- Pb$_{2}$InBr$_{5}$ (P2$_{1}$/c, No. 14): r2SCAN+rVV10 cell volume per atom 31.0 Å³ per atom
- C$_{3}$H$_{9}$In (P4$_{2}$/n, No. 86): rVV10 cell volume per atom 9.9 Å³ per atom [experimental value: volume = 10.27 Å³/atom (100 K, diffraction)]
- gadolinium trihydride (GdH$_{3}$) (P6$_{3}$/mmc, No. 194): r²SCAN stiffness matrix element C$_{11}$ 195 GPa, stiffness matrix element C$_{12}$ 59.1 GPa, stiffness matrix element C$_{13}$ 19.9 GPa, stiffness matrix element C$_{33}$ 173 GPa, stiffness matrix element C$_{44}$ 37.1 GPa
- C2H9N4Te4P (Cc): rVV10 average Te-site bond length (first coordination sphere) 2.263 Å
- LuWO4 (I41/a): r2SCAN+U ab-plane hole mass 4.1 m_e, c-axis hole mass m$_{h}$,c 2.1 m_e
- C$_{18}$H$_{20}$N$_{2}$O$_{14}$S$_{2}$ (P$\bar{1}$, No. 2): r2SCAN+rVV10 shifted to the HSE06 gap long-wavelength index of refraction 1.74, high-frequency dielectric constant ε$_{∞}$ 3.03, RI at 589 nm 1.79, long-wavelength birefringence 0.234, birefringence at 589 nm 0.264, direct absorption onset at α = 1 μm⁻¹ 3.73 eV
- WMo$_{3}$Cr$_{4}$ (Pmmm, No. 47): r²SCAN shortest Mo–Cr distance 2.60 Å, shortest W–Cr distance 2.61 Å
- monolayer GeSe on ZrTe2: r2SCAN+rVV10 with HSE06 band edges (remark: this method failed a lab check: a barrier's change between two contacts, against spectra) φ$_{Bn}$ 1.643 eV, φ$_{Bp}$ 0.227 eV